Calculated properties

[r2SCAN+D3(BJ)+SOC] Pt3Sn (P6_3/mmc): cell volume per atom = 16.1 Å³/atom; vs experiment: Pt3Sn (Pm-3m): volume 16.00 Å³/atom (diffraction)